Simulation summary

compound  symmetry  case  functional  remark  result  experiment
RbCeTiSe4  P21/m  -  r2SCAN+rVV10  -  magnetic moment per atom 0.1 Bohr magnetons per atom  -
tetragonal LuO8ScTa2  No. 119  -  HSE06  -  heat of formation -3.2 eV per atom  -
rutile vanadium dioxide  No. 136  -  PBEsol+U  doubtful: the run may have ended in a false, metastable or unconverged electronic or spin state  density of states within about 0.2 eV of the Fermi energy 0.174 states/eV per atom; spin polarization around the Fermi energy 100 %; largest atomic spin magnetic moment 1.008 μ_B  -
tetragonal Cu2ScZr2  No. 127  -  r2SCAN  -  G 31.8 GPa; tensile modulus 86.8 GPa; negative ratio of transverse to axial strain 0.37; volumetric mass density 6.31 g/cm³; B 109 GPa; universal elastic anisotropy index 0.67  -
tetragonal As4Ga2MgSi  No. 121  temperature: 300 K  r2SCAN  -  median mean free path Λ of thermal energy carriers 230 nm; median heat-carrier speed 2.6 km s⁻¹; thermal-conductivity-weighted median phonon lifetime 86 ps  -
cubic perovskite barium zirconate  -  -  r2SCAN  without LO-TO splitting  highest Γ-point phonon frequency 495 cm⁻¹  highest zone-centre phonon 520 cm⁻¹ (cubic perovskite, ceramic, IR spectroscopy)
hexagonal Ag2In3Y3  No. 189  -  r2SCAN  -  volume 25 A^3/atom  -
La4ZnTe3  Cmmm  -  r2SCAN+rVV10  -  DOS at EF 0.49 per eV per atom  -
half-Heusler RhSbZr  -  missing zirconium atom (VZr)  r2SCAN with HSE06 band edges  -  E(-/2-) - E_VBM 0.61 eV; E_CBM - E(-/2-) 0.92 eV; E(2-/3-) - E_VBM 0.69 eV; E_CBM - E(2-/3-) 0.85 eV  -
BaSrCa4  P2/m  -  r2SCAN  -  smallest calcium–calcium separation d_min 3.90 Å; smallest barium–barium separation d_min 3.97 Å; shortest Sr–Ca distance 3.97 Å  -
Pb4La2O7  P-1  wavelength: 589  HSE06  -  n(589 nm, HSE06) 2.17; optical birefringence at a wavelength of 589 nm based on the HSE06 electronic structure 0.092  -
Zr3N2  Fddd  -  r2SCAN+rVV10  -  B0 196 GPa  -
orthorhombic As2Ga3In3P4  No. 21  superlattice, 1/1 stacking  LDA  -  mh* (harmonic average over directions) 0.096 m_e  -
monoclinic Nb4W3  No. 8  -  r2SCAN  -  width of the hyperbolic frequency range 0.00 eV; mean interband ε″ (800–2500 nm) 37  -
rutile tin dioxide  -  magnesium substituting for tin (MgSn)  r2SCAN with HSE06 band edges  -  no-phonon line energy for hole trapping by the defect in charge state -2 1.55 eV; lattice relaxation energy for hole capture by the -2 charge state 0.31 eV; crossing-point barrier for nonradiative multiphonon hole capture by the center in charge state -2 1.22 eV; PL band maximum ħω_max for radiative capture of a VBM hole in charge state -2 1.23 eV  -
tetragonal CoGa5Ir4  No. 123  -  r2SCAN  -  Drude plasma energy ħΩ_p 3.98 eV; square root of the mean-square Fermi velocity 6.61 ×10⁵ m/s; ρλ 22.9 ×10⁻¹⁶ Ω m²; lowest free-carrier plasma energy 2.48 eV; maximum plasma frequency 4.55 eV; product of resistivity and electron mean free path along the most favourable axis 17.5 ×10⁻¹⁶ Ω m²  -